{"formula": "La2CrNi3As4 (lanthanum chromium nickel arsenide)", "sg": "P-4m2", "xc": "r²SCAN", "unsigned quadrupole coupling constant (QCC) of Cr [MHz]": 1.50, "highest zero-field quadrupole resonance frequency of the Cr nuclei [MHz]": 0.749}
{"formula": "P63/mmc AuSn(0001) on Pm-3m SrTiO3(110)", "xc": "r2SCAN+rVV10 with HSE06 band edges", "remark": "this method failed a lab check: a barrier's change between two metals on one substrate", "electron barrier height [eV]": 0.141, "hole barrier height [eV]": 3.19}
{"formula": "Ga7As6P", "sg": "I-4m2", "xc": "GGA-PBEsol", "lowest q = 0 optical phonon frequency ν_opt (minus sign if imaginary) [cm^-1]": 48.16}
{"formula": "NaNbO2", "sg": "P63/mmc", "case": "at 600 K", "xc": "r²SCAN", "lattice contribution to the thermal conductivity along a within one grain of size 100 nm [W m-1 K-1]": 14, "intragranular κ_lat along the b axis (grain size 100 nm) [W m-1 K-1]": 14, "κL along c in a single 100 nm grain [W m-1 K-1]": 2.8}
{"formula": "Ba3Sc2NpO9 (barium scandium neptunium oxide)", "sg": "P-3m1", "xc": "r²SCAN", "net magnetic moment μ [μB/atom]": 0.07}
{"formula": "LiLuC2O6", "sg": "R-3", "case": "under uniaxial strain of +2.4% in the [0001] direction", "xc": "r²SCAN", "average volume per atom [A^3/atom]": 10.6}
{"formula": "Cs2HfCl4Br2", "sg": "I4/mmm", "xc": "r²SCAN", "remark": "doubtful", "hole conductivity effective mass (directional harmonic mean) [mₑ]": 1.596}
{"formula": "amorphous La21.4Hf13.3Si2.2O63.1", "xc": "r²SCAN", "remark": "a learned potential made the glass", "static dielectric constant ε0": 21.900}
{"formula": "Au3Sn3Sb (gold tin antimonide)", "sg": "P21/m", "case": "Mössbauer hyperfine parameters of 121Sb", "xc": "r²SCAN", "Sb isomer shift relative to InSb [mm/s]": -2.42, "antimony nuclear quadrupole coupling e²Qq [mm/s]": -5.79, "EFG tensor eigenvalue Vzz for Sb [×10²¹ V/m²]": 13.2, "(Vxx − Vyy)/Vzz at the Sb site": 0.59}
{"formula": "Rb2Si2O5", "sg": "C2/c", "case": "holes", "xc": "HSE06 + spin-orbit coupling", "remark": "The holes are so heavy that they may hop rather than move in bands, which the calculation assumes", "thermoelectric power at 300 K and a carrier density of 1e+18 cm⁻³ [μV K⁻¹]": 707, "thermoelectric power at 300 K and a carrier density of 1e+19 cm⁻³ [μV K⁻¹]": 508, "thermoelectric power at 300 K and a carrier density of 1e+20 cm⁻³ [μV K⁻¹]": 310, "thermoelectric power at 300 K and a carrier density of 1e+21 cm⁻³ [μV K⁻¹]": 115}
{"formula": "AgMg2GaS4 (silver magnesium gallium sulfide)", "sg": "I-42m", "case": "F_S defect", "xc": "r2SCAN with HSE06 band edges", "ZPL for capture of a valence-band hole (initial charge state -1) [eV]": 1.99, "Franck–Condon shift for hole capture at charge -1 [eV]": 0.78, "mean energy of the phonons coupled to hole capture by a centre of charge -1 [meV]": 24, "classical energy barrier for hole capture by multiphonon emission at charge -1 [eV]": 0.47, "free-to-bound emission peak (radiative hole capture, initial q = -1) [eV]": 1.21, "full width at half maximum of the emission band at 300 K for hole capture at charge -1 [eV]": 0.49}
{"formula": "NbMoCN", "sg": "R3m", "xc": "r²SCAN", "electronic density of states near the Fermi level (within about 0.2 eV) [states/eV per atom]": 0.369, "Fermi-surface average of vF [10⁵ m/s]": 5.362}
{"formula": "sodium tellurate(IV) (Na2TeO3)", "sg": "P21/c", "xc": "r²SCAN", "EFG tensor eigenvalue Vzz for Te [×10²¹ V/m²]": -44.7, "(Vxx − Vyy)/Vzz at the Te site": 0.04}
{"formula": "C2H5LiO2", "sg": "Pbca", "xc": "r2SCAN+rVV10", "bulk modulus (K) [GPa]": 19.2}
{"formula": "Ac2SeO6", "sg": "Fm-3m", "xc": "r²SCAN", "m*_DOS (electrons) [mₑ]": 0.49, "effective density of states in the conduction band at 300 K [cm^-3]": 8.7e+18, "CB1–CB2 separation [eV]": 1.39, "hole effective mass [mₑ]": 2.6, "valence band DOS mass [mₑ]": 14, "Nv at 300 K [cm^-3]": 1.3e+21}
{"formula": "orthorhombic ZrSi2(010) grown on cubic Rb2PbCl6(100)", "xc": "r2SCAN+rVV10", "minimum interfacial distance [Å]": 2.42}
{"formula": "Ni-Zn-Al compound Ni2ZnAl", "sg": "P4/mmm", "xc": "r²SCAN", "unsigned quadrupole coupling constant (QCC) of Zn [MHz]": 0.871, "highest zero-field quadrupole resonance frequency of the Zn nuclei [MHz]": 0.261, "EFG tensor eigenvalue Vzz for Al [×10²¹ V/m²]": 0.10, "(Vxx − Vyy)/Vzz at the Al site": 0.00, "unsigned quadrupole coupling constant (QCC) of Al [MHz]": 0.364, "highest zero-field quadrupole resonance frequency of the Al nuclei [MHz]": 0.109}
{"formula": "CaBi2SnO6", "sg": "R3", "xc": "r²SCAN", "Fröhlich coupling constant α for electrons": 2.79, "polaron binding energy for electrons [meV]": 154, "polaron effective mass m*p (electron) [mₑ]": 1.8, "valence-band Fröhlich constant": 9.28, "effective LO phonon energy ħω_LO [meV]": 53}
{"formula": "Fe-Co-Ni compound Fe4CoNi", "sg": "P4/mmm", "xc": "r²SCAN", "average volume per atom [A^3/atom]": 11.6}
{"formula": "SrSc(PO4)2", "sg": "C2/m", "xc": "r²SCAN", "Sr 4d PDOS at EF (states/eV/Sr atom)": 0.024, "Sc 3d PDOS at EF (states/eV/Sc atom)": 0.026, "P 3p PDOS at EF (states/eV/P atom)": 0.004, "O 2p PDOS at EF (states/eV/O atom)": 0.42}
{"formula": "BaGa2H2", "sg": "P-3m1", "xc": "r²SCAN", "average volume per atom [A^3/atom]": 17.5, "expt.": "volume 17.40 Å³/atom (diffraction)"}
{"formula": "Tl4Ta2S11", "sg": "P-1", "xc": "r2SCAN+rVV10", "unit-cell parameter a [Å]": 7.716, "lattice parameter b [Å]": 8.872, "c-axis lattice parameter [Å]": 13.251, "α [deg]": 73.02, "beta [deg]": 88.76, "γ [deg]": 85.90}
{"formula": "ordered Mg0.25Zn0.75S", "sg": "I-42m", "case": "Li_Zn defect, Wyck. 4d, x/a = 0, y/b = 0.5, z/c = 0.25", "xc": "r2SCAN with HSE06 band edges", "remark": "further charges may be stable", "(0/1-) acceptor level above the valence band [eV]": 0.58, "(0/1-) acceptor level below the conduction band [eV]": 3.04}
{"formula": "SrMgCu2Zn2", "sg": "P-3m1", "xc": "r²SCAN", "3d-projected electron count per Cu site in the occupied bands": 9.9, "band center ε_3d − EF of occupied Cu states [eV]": -3.05, "3d-projected electron count per Zn site in the occupied bands": 10, "band center ε_3d − EF of occupied Zn states [eV]": -7.38}
{"formula": "SrPuO4", "sg": "R-3m", "case": "Ta substituting for Pu, 25% Ta", "xc": "r²SCAN", "remark": "doubtful", "electronic density of states near the Fermi level (within about 0.4 eV) [states/eV per atom]": 0.139, "spin polarization ratio near the Fermi energy [%]": 87.22}
{"formula": "Cu2Ga2Se3Te", "sg": "C2", "case": "shear strain of +3.6% between the [100] and [010] directions", "xc": "SevenNet-l3i5 (machine-learned potential)", "remark": "without LO-TO splitting", "highest Γ-point phonon frequency [cm^-1]": 226}
{"formula": "In2S3", "sg": "Fddd", "case": "temperature: 300, carriers: electrons, doping: 19", "xc": "r²SCAN", "μe (AMSET, 300 K, second-best axis) [cm2/V·s]": 30, "POP share of the total electron scattering rate at 300 K (pure crystal) [%]": 99, "inverse electron lifetime due to polar phonons in the impurity-free crystal at 300 K [per ps]": 127.7, "electron mobility at n = 10¹⁹ cm⁻³ and 300 K (AMSET) [cm2/V·s]": 18, "AMSET n-type conductivity at 300 K for n = 10¹⁹ cm⁻³ [S/cm]": 30, "AMSET power factor at 300 K and optimal electron doping along the most favourable axis [μW/(cm K²)]": 8.0}
{"formula": "amorphous Zr18.7Ti14.7O66.7", "xc": "r2SCAN with HSE06's shift", "remark": "a learned potential made the glass", "computed Tauc optical gap [eV]": 4.30, "n (λ = 633 nm)": 2.288}
{"formula": "Mg30MnNbO32 (magnesium manganese niobium oxide)", "sg": "P4/mmm", "xc": "r2SCAN+U", "energy above the convex hull [meV atom⁻¹]": 56, "density [g/cm^3]": 3.80}
{"formula": "Zr3NbAl2C2 (zirconium niobium aluminum carbide)", "sg": "P3m1", "case": "+2% biaxial strain in (0001), no Poisson relaxation", "xc": "DFT-LDA", "electronic density of states near the Fermi level (within about 0.2 eV) [states/eV per atom]": 0.393}
{"formula": "CuC3N3H4Cl", "sg": "P-1", "xc": "r2SCAN+rVV10", "unsigned quadrupole coupling constant (QCC) of Cl [MHz]": 12.0, "highest zero-field quadrupole resonance frequency of the Cl nuclei [MHz]": 6.14}
{"formula": "murdochite (Cu6PbO8)", "case": "P = 6 GPa", "xc": "PBEsol+DMFT", "largest paramagnetic-state d-shell local moment at long times [μ_B]": 0.796, "largest instantaneous d-electron local moment [μ_B]": 0.923}